Laboratory data

Q: What cell volume has been measured for Ti2Ni (Fd-3m, 96 atoms per cell)?
A: 1443 Å³.

Task: give the experimental result for Fe(SbO2)2 (P42/mbc, Z = 4, powder).
Answer: cell volume 439.5 Å³

Task: give the experimental result for CoSbS (ullmannite type, P213, Z = 4, 298 K, high-pressure modification).
Answer: cell volume 199.6 Å³

Q: What cell volume has been measured for FeTe (NiAs type, P63/mmc, 4 atoms per cell)?
A: 71.1 Å³.